DFT results

Crystal; Space group; Case; Functional; Result; measured
breithauptite (NiSb); P6_3/mmc; -; PET-OMAD-S (machine-learned potential); "lowest optical phonon at the zone centre (negative if imaginary) 141.3 cm⁻¹; mean linear thermal expansion coefficient at 300 K 16.06 10⁻⁶/K; thermal expansion coefficient across the c axis at 300 K 14.70 10⁻⁶/K; thermal expansion coefficient along the c axis at 300 K 18.78 10⁻⁶/K; mean Grüneisen parameter at 300 K 2.341; heat capacity at constant pressure at 300 K 49.14 J/(mol K)"; heat capacity = 49.7 J/(mol K) (B8, 298 K)
rock-salt TiC; Fm-3m; -; DFT (PBEsol); "mean linear thermal expansion coefficient at 300 K 5.452 10⁻⁶/K; mean Grüneisen parameter at 300 K 1.544; heat capacity at constant pressure at 300 K 34.16 J/(mol K); entropy at 298.15 K 24.06 J/(mol K)"; linear thermal expansion coefficient = 7.2 10⁻⁶/K (nominal average value), heat capacity = 32.6 J/(mol K) (cubic, ceramic, 293 K), standard entropy = 24.2 J/(mol K) (298.15 K)
tetragonal Nd4Ti4O9Se5; P4/mmm; -; a learned potential, harmonic, at constant volume, on a structure that the potential relaxed and DFT didn't; harmonic heat capacity at 298 K by a learned potential 466 J/(mol K); -
antifluorite K2Te; -; -; PET-OMAD-S (machine-learned potential); "lowest optical phonon at the zone centre (negative if imaginary) 103.2 cm⁻¹; mean linear thermal expansion coefficient at 300 K 24.07 10⁻⁶/K; mean Grüneisen parameter at 300 K 1.048; heat capacity at constant pressure at 300 K 75.30 J/(mol K); entropy at 298.15 K 145.65 J/(mol K)"; -
tetragonal IrRh; P4/mmm; -; DFT (PBEsol); "mean linear thermal expansion coefficient at 300 K 6.787 10⁻⁶/K; mean Grüneisen parameter at 300 K 2.393; heat capacity at constant pressure at 300 K 49.50 J/(mol K); entropy at 298.15 K 65.64 J/(mol K)"; -
tetragonal Al3NAs2; I-4m2; -; DFT (PBEsol); "lowest optical phonon at the zone centre (negative if imaginary) 78.60 cm⁻¹; mean linear thermal expansion coefficient at 300 K 4.782 10⁻⁶/K; mean Grüneisen parameter at 300 K 0.679; heat capacity at constant pressure at 300 K 125.76 J/(mol K); entropy at 298.15 K 139.56 J/(mol K)"; -
monoclinic Fe2O3; C2; -; a learned potential, quasi-harmonic to first order, at constant pressure, on a structure that the potential relaxed and DFT didn't; heat capacity at constant pressure at 300 K by a learned potential 95.5 J/(mol K); Fe2O3 (haematite, R-3c): heat capacity = 103.85 J/(mol K) (298 K)
cubic Ti3CdC; Pm-3m; -; DFT (PBEsol); "lowest optical phonon at the zone centre (negative if imaginary) 162.1 cm⁻¹; mean linear thermal expansion coefficient at 300 K 6.509 10⁻⁶/K; mean Grüneisen parameter at 300 K 1.281; heat capacity at constant pressure at 300 K 107.40 J/(mol K); entropy at 298.15 K 123.20 J/(mol K)"; -
O3-NaScO2; R-3m; -; DFT (PBEsol); "lowest optical phonon at the zone centre (negative if imaginary) 167.9 cm⁻¹; mean linear thermal expansion coefficient at 300 K 13.30 10⁻⁶/K; thermal expansion coefficient across the c axis at 300 K 10.34 10⁻⁶/K; thermal expansion coefficient along the c axis at 300 K 19.23 10⁻⁶/K; mean Grüneisen parameter at 300 K 1.490; heat capacity at constant pressure at 300 K 81.96 J/(mol K)"; -
tetragonal NaMnO4; I4_1/a; element: Na; PBEsol, harmonic; "ratio of the lowest phonon gap's upper edge to its lower (1 if there is no gap) by PBEsol 1.89; zero-point energy by PBEsol 69.2 meV per atom; vibrational entropy at 298 K by PBEsol 153.0 J/(mol K); harmonic heat capacity at 298 K by PBEsol 111.6 J/(mol K); mean frequency of Na's vibrations by PBEsol 120 cm⁻¹; root-mean-square displacement of Na along one axis at 298 K by PBEsol 0.185 Å"; -
AlB2-type NbB2; P6/mmm; -; DFT (PBEsol); entropy at 298.15 K 39.06 J/(mol K); standard entropy = 37.7 J/(mol K) (298 K)
ilmenite-type MgGeO3; R-3; at 8 GPa; PET-OMAD-S (machine-learned potential); "lowest optical phonon at the zone centre (negative if imaginary) 203.3 cm⁻¹; mean linear thermal expansion coefficient at 300 K 6.371 10⁻⁶/K; mean Grüneisen parameter at 300 K 1.284; heat capacity at constant pressure at 300 K 87.70 J/(mol K); entropy at 298.15 K 67.55 J/(mol K)"; "MgGeO3 (R-3) at ambient pressure: linear thermal expansion coefficient = 7.77 10⁻⁶/K (333 K, X-ray powder diffraction); MgGeO3 (phase not stated) at ambient pressure: standard entropy = 70.5 J/(mol K) (298 K)"